* intermetallic SrGaSn [P3m1, trigonal]: DFT (r2SCAN) ρ × λ (worst axis) 25.6 ×10⁻¹⁶ Ω m²
* barium calcium lead chloride BaCaPb2Cl8 [Pmmm, orthorhombic]: r²SCAN+rVV10 energy above the hull (EAH) 41 meV atom⁻¹, cohesive energy (E_coh) 3.91 eV/atom, mass per unit volume 4.29 g cm⁻³, formation enthalpy with spin-orbit coupling -2.095 eV/atom
* intermetallic Ru2TaIn [P4/mmm, tetragonal]: DFT (r2SCAN) optical reflectivity R at 450 nm 55 %, optical reflectivity R at 550 nm 56 %, optical reflectivity R at 633 nm 52 %, optical reflectivity R at 650 nm 51 %
* CuFeI4 [I-4]: r²SCAN+U+rVV10 principal EFG component V_zz at the I site 28.5 ×10²¹ V/m², EFG asymmetry (I) 0.94, magnitude of the I quadrupole coupling constant 474 MHz, highest NQR transition frequency for I 127 MHz
* Fe4NiIr [P21/m]: DFT (r2SCAN) magnetic moment on the nickel atom 0.95 μ_B, magnetic moment on the iridium atom 0.70 μ_B
* rubidium lithium bromide RbLiBr2 [Immm, orthorhombic], -1.5% strain applied along the [100] axis: DFT (r2SCAN) average volume per atom 31 A^3/atom [experimental value: unstrained RbLiBr2 (Cmcm): volume 31.56 Å³/atom (diffraction)]
* InAlWO6 [P-31c], -1.2% biaxial strain in the (11-20) plane: DFT (r2SCAN) unit-cell parameter a 4.958 angstrom, unit-cell edge length c 9.083 angstrom, mass per unit volume 7.166 g cm⁻³, mean NN distance 1.923 angstrom, shortest O–neighbor distance in the first coordination shell 1.882 angstrom, maximum distance from O to its first-shell neighbors 1.925 angstrom
* YAsOSe2 [P4/nmm, tetragonal]: r²SCAN+rVV10 m_n* parallel to the (001) plane 0.077 mₑ, electron effective mass m_e* along the c direction 14 mₑ
* MnSnTeO6 [P-31c, trigonal]: r²SCAN+U mean Mn on-site force constant 92 N/m, mean Sn on-site force constant 445 N/m, mean Te on-site force constant 741 N/m, mean O on-site force constant 233 N/m
* zinc blende ZnS: a fit to the RPA's screening (on r²SCAN's bands) inverse screening length μ 1.29 Å⁻¹
* ScSbO4 [Cmmm]: DFT (r2SCAN) enthalpy of formation -2.6 eV/atom
* hafnium tantalum boride HfTaB2 [Amm2, orthorhombic], spin-orbit: if heavy: Ziman's formula (on r²SCAN's electron-phonon coupling, with PBEsol's spin-orbit correction) relative increase in electron-phonon resistivity with temperature at room temperature in r²SCAN (spin-orbit correction included, if any) 0.448 % per K
* barium silver antimonide BaAgSb [P63/mmc, hexagonal]: r²SCAN+SOC (remark: The undoped crystal's own electrons and holes change the coefficient by 10 μV/K or more up to 10¹⁸ per cm³ at 300 K, up to 10¹⁹ at 600 K and up to 10¹⁹ at 900 K, and the second set's often at heavier doping and lower temperature too. Those values hang on the gap, and on giving electrons and holes the same relaxation time. r2SCAN usually makes a gap too narrow. HSE06 gives these bands a gap of 0.33 eV) undoped a-axis Seebeck coefficient at room temperature 74 μV/K, undoped a-axis Seebeck coefficient at 600 K 17 μV/K, undoped a-axis Seebeck coefficient at 900 K 14 μV/K, undoped thermopower at 900 K with ∇T along c 30 μV/K
* Sr(ClO4)2·9H2O [Cmcm, orthorhombic]: r²SCAN+rVV10 average electron effective mass 0.55 mₑ
* intermetallic Nb6FeNi [Pm-3, cubic]: DFT (r2SCAN) AFM–PM transition temperature T_N 353 K, mean-field transition temperature T_MF 446 K, Curie–Weiss θ -220 K, energy span of the magnon dispersion 101 meV, highest magnon speed 40 km/s
* barium tin oxide BaSn2O3 [C2/c, monoclinic]: DFT (r2SCAN) energy separation between the two highest valence bands 1.14 eV
* BaAg2Ge2 [I4/mmm]: DFT (r2SCAN) B_0 64 GPa
* Pd2SeS [P-4m2, tetragonal]: r²SCAN+rVV10 total magnetic moment per atom 0.0 μ_B/atom
* scandium gallium arsenide Sc4GaAs5 [Imm2, orthorhombic]: DFT (PBEsol) enthalpy of formation -0.7 eV/atom
* layered perovskite Sr2RuO4: PBE0 average volume per atom 14 A^3/atom [experimental value: volume 13.64 Å³/atom (diffraction)]
* neodymium rhenium silicide Nd2Re3Si5 [P4/mnc, tetragonal]: DFT (r2SCAN) absorption cross section per particle volume (C_abs/V) for a small sphere immersed in water, 400 to 700 nm 11 μm²/μm³, absorption cross section per particle volume (C_abs/V) for a small sphere immersed in water, 700 to 1350 nm 5.1 μm²/μm³
* niobium nickel aluminum silicide Nb3NiAl3Si2 [P-62m, hexagonal]: DFT (r2SCAN) λ at the reflectance dip 560 nm, reflectivity at the dip 41 %
* zirconium iridium bismuth arsenide Zr2Ir2BiAs [Pm, monoclinic]: r²SCAN shifted to the HSE06 gap+SOC theoretical optical absorption onset relative to E_g 0.00 eV, lowest photon energy with direct absorption coefficient α_dir ≥ 10 μm⁻¹ 2.05 eV, direct optical absorption coefficient α at λ = 589 nm 11 per μm, η_max of an ideal 0.5 μm thick solar cell (direct transitions only) 21.0 %
* Pm-3m NiAl(110) on P4/nmm BaZrN2(001): r²SCAN+rVV10 shortest distance across the interface 1.91 angstrom, interface dipole Δ 3.31 eV